Calculated properties

Li5HF4 (space group R-3m); PET-MAD-S 1.6 (machine-learned potential); bulk modulus B0 63 GPa
LaPdAl2 (space group Cmcm); r²SCAN; bulk modulus B0 86 GPa
InPt4Mn3 (space group I4/mmm); MACE-MPA-0 (machine-learned potential) (remark: not the ground state); bulk modulus B0 172 GPa
Al3FeHf3Si2 (space group P-62m); r²SCAN; bulk modulus B0 139 GPa
Sc4Se3S2 (space group C2/m); GGA-PBEsol; bulk modulus B0 67 GPa
Ga4MgSc (space group Immm); r²SCAN; bulk modulus B0 74 GPa
Cs2NaInCl6 (space group Fm-3m); PET-OMat-S (machine-learned potential); bulk modulus B0 18 GPa
B1 calcium monotelluride; r2SCAN+rVV10; bulk modulus B0 42 GPa; vs measured: bulk modulus 42 GPa (powder)
Cu3MoTi4 (space group P4/mmm); EAM (force field); bulk modulus B0 124 GPa
BiYTe3 (space group R-3m); r2SCAN+rVV10; bulk modulus B0 27 GPa
niobium trisulphide-I; r2SCAN+rVV10; bulk modulus B0 47 GPa
Mn4Co2CaO12 (space group P1); r2SCAN+U+rVV10; bulk modulus B0 93 GPa